DFT results

Crystal  Space group  lab value  Functional  Result
CeCr2B6  Immm  volume = 9.40 Å³/atom (diffraction)  PBE  V/N 9.3 Å^3/atom
MgSrSi  P4/nmm  -  rev-vdW-DF2  crystal density 3.04 g cm⁻³; energy relative to the most stable decomposition products -58 meV per atom; density of states at the Fermi level 0.07 per eV per atom